hybrid DFT (HSE06) gives SrCaCr2O8 [I-4m2] a computed band gap of 3.8 eV. DFT (r2SCAN) gives CaAg2SiF8 [P2/m, monoclinic] a nearest neighbours (Si–F) of 1.67 Å, a nearest neighbours (Ca–F) of 2.18 Å and a nearest neighbours (Ag–F) of 2.35 Å. DFT (r2SCAN) predicts that La2IrO6 [P2_1/c, monoclinic] has a shear modulus of 38 GPa and a Young's modulus of 99 GPa. hybrid DFT (HSE06) predicts that SrMgAu4Sn2 [R-3m, rhombohedral] has a computed band gap of 0.0 eV. MACE-MPA-0 (machine-learned potential) gives ScHf3C2Te2 [P3m1] a lowest optical phonon at the zone centre (negative if imaginary) of 62.53 cm⁻¹. r2SCAN+DMFT at 600 K with a fixed double counting predicts that Fe5Pt2 [R-3m, rhombohedral] (double counting: fixed, bands: r2scan, kelvin: 600) has a magnetic ions' share of the states at the poorer edge of the gap by DMFT, taken as 0 if there is no gap or a wide band sets it of 0.00 % and a mean lasting moment of the Fe atoms by DMFT of 2.38 μB. r2SCAN+rVV10 predicts that Ba5SrS6 [C2/m, monoclinic] (calculated at 300 K) has a median free path (heat carriers) of 88 nm, a median speed (heat carriers) of 2.1 km/s and a median lifetime (heat carriers) of 35 ps. r2SCAN with HSE06 band edges predicts that Vac_O in NZP-type RbZr2(PO4)3 (Wyckoff position 36f (0.03, 0.2, 0.9)) has a transition level above valence band (+2/0) of 3.03 eV, a transition level below conduction band (+2/0) of 3.30 eV, a transition level above valence band (0/-1) of 5.64 eV, a transition level below conduction band (0/-1) of 0.69 eV, a transition level above valence band (-1/-2) of 6.28 eV and a transition level below conduction band (-1/-2) of 0.05 eV. DFT (PBEsol) predicts that LaRhAs [I41md] (-0.75% biaxial strain in the (001) plane) has a lowest optical phonon at the zone centre (negative if imaginary) of 67.38 cm⁻¹. DFT (r2SCAN) predicts that Mg7Ag2In [P3m1, trigonal] has a resistivity times mean free path along worst axis of 17.6 ×10⁻¹⁶ Ω m². DFT (r2SCAN) gives La2MgC [P6_3/mmc, hexagonal] (remark: metallic, and in good metals electrons carry most of the heat) a bulk over shear modulus of 2.97, a longitudinal sound speed of 3.33 km/s, a transverse sound speed of 1.60 km/s, a mean sound speed of 1.80 km/s, a Debye temperature of 177 K and a minimum lattice thermal conductivity of 0.40 W/(m K). DFT (r2SCAN) gives the (11-20) surface of CsTlZn2Sb2 [P-3m1] (11.3 Å film) a surface electron affinity of 3.0 eV. DFT (r2SCAN) gives CuZn(SeO3)2 [P21/c] an elastic constant (C11) of 101 GPa, an elastic constant (C12) of 27.3 GPa, an elastic constant (C13) of 47.1 GPa, an elastic constant (C22) of 129 GPa, an elastic constant (C23) of 43.3 GPa and an elastic constant (C33) of 124 GPa. DFT (r2SCAN) predicts that Ba4Sn3O10 [Cmce, orthorhombic] has an elastic constant (C11) of 154 GPa, an elastic constant (C12) of 68.7 GPa, an elastic constant (C13) of 53.5 GPa, an elastic constant (C22) of 174 GPa, an elastic constant (C23) of 68.6 GPa and an elastic constant (C33) of 114 GPa. Experimentally, MgSiO3 (R-3) has a highest zone-centre phonon of 802 cm⁻¹ (powder, 293 K, Raman spectroscopy). DFT (r2SCAN) gives low clinoenstatite MgSiO3 (remark: without LO-TO splitting) a highest zone-center phonon of 1151 cm-1. r2SCAN+U shifted to the HSE06 gap predicts that Ni3Mo2O8(TeO3) [C2/m, monoclinic] has a refractive index at 589 nm (at 12° from c) of 2.22, a refractive index at 589 nm (along b) of 2.30 and a refractive index at 589 nm (at 26° from a) of 2.33. r2SCAN+rVV10 predicts that Mg2TeI2 [R-3m, rhombohedral] has a volume of 31 Å³/atom. DFT (r2SCAN) predicts that CuScOSe [P4/nmm, tetragonal] (remark: without LO-TO splitting) has a highest zone-center phonon of 568 cm-1. DFT (r2SCAN) predicts that LaMg6Ni6 [Immm, orthorhombic] has an absorption of a small sphere in water (400 to 700 nm) of 19 μm²/μm³ and an absorption of a small sphere in water (700 to 1350 nm) of 4.4 μm²/μm³. DFT (r2SCAN) predicts that CoPd7 [I4/mmm, tetragonal] has an interband ε2 (0.5 eV) of 86, an interband ε2 (0.75 eV) of 61, an interband ε2 (1 eV) of 57, an interband ε2 (1.25 eV) of 42, an interband ε2 (1.5 eV) of 32 and an interband ε2 (2 eV) of 20. r2SCAN shifted to the HSE06 gap predicts that SrLaCuRuO6 [Pc] has a refractive index at long wavelengths of 2.56, an electronic permittivity of 6.57, a refractive index at 589 nm of 2.93, a birefringence at long wavelengths of 0.068, a birefringence at 589 nm of 0.260 and an onset of direct absorption at 1 per μm of 2.42 eV. DFT (r2SCAN) gives Ba4ZrTi3O12 [I4mm, tetragonal] a distance to the next valence band of 0.10 eV. hybrid DFT (HSE06) gives Al3VO6 [C2, monoclinic] a bulk modulus in HSE06 of 250 GPa, a shear modulus in HSE06 of 144 GPa and a Young's modulus in HSE06 of 361 GPa. r2SCAN+rVV10 predicts that amorphous Ta44Si31Hf25 oxide (remark: a learned potential made the glass) has a harmonic heat capacity (100 K) of 0.139 J/(g K), a harmonic heat capacity (150 K) of 0.206 J/(g K), a harmonic heat capacity (200 K) of 0.259 J/(g K), a harmonic heat capacity (250 K) of 0.300 J/(g K), a harmonic heat capacity (300 K) of 0.332 J/(g K) and a harmonic heat capacity (400 K) of 0.378 J/(g K). r2SCAN+rVV10 with HSE06 band edges predicts that F_O in C3H12NNaO8P2 [P-1, triclinic] (Wyckoff position 2i (0.36, 0.3, 0.97), chemical potentials set by the decomposition products) has a formation energy with Fermi level at valence band top (charge +1) of -2.20 eV and a formation energy with Fermi level at valence band top (charge -1) of 4.26 eV. DFT (r2SCAN) gives Ba2GaSn3 [Cm, monoclinic] an elastic constant (C11) of 77.5 GPa, an elastic constant (C12) of 9.2 GPa, an elastic constant (C13) of 20.3 GPa, an elastic constant (C22) of 82.3 GPa, an elastic constant (C23) of 32.6 GPa and an elastic constant (C33) of 61.1 GPa. GFN1-xTB (tight binding) predicts that Ga2Al2As3Sb [Fmm2, orthorhombic] has a lowest optical phonon at the zone centre (negative if imaginary) of 40.75 cm⁻¹. DFT (r2SCAN) predicts that CsK3AuCl3 [Pm-3m, cubic] (under biaxial strain of -3% in the (111) plane) has a lowest optical phonon at the zone centre (negative if imaginary) of 19.12 cm⁻¹, a mean electronic relative permittivity of 2.620, a long-wavelength refractive index (mean over directions) of 1.619 and a birefringence (extraordinary less ordinary index) of 0.006. DFT (r2SCAN) gives Zr5Sn3C [P6_3/mcm, hexagonal] a magnetic moment of 0.0 μB/atom. r2SCAN+DMFT at 600 K with a fixed double counting predicts that L10 FeNi [P4/mmm] has a magnetic ions' share of the states at the poorer edge of the gap by DMFT, taken as 0 if there is no gap or a wide band sets it of 0.00 % and a mean lasting moment of the Fe atoms by DMFT of 2.00 μB. DFT (r2SCAN) predicts that Ca4Al3Ge [Pmm2, orthorhombic] has a permittivity at 633 nm (ε1) of -3.3 and a permittivity at 633 nm (ε2) of 18. DFT (r2SCAN) gives MoIrZn [P4mm, tetragonal] an interband ε2 (0.5 eV) of 37, an interband ε2 (0.75 eV) of 39, an interband ε2 (1 eV) of 34, an interband ε2 (1.25 eV) of 33, an interband ε2 (1.5 eV) of 32 and an interband ε2 (2 eV) of 33.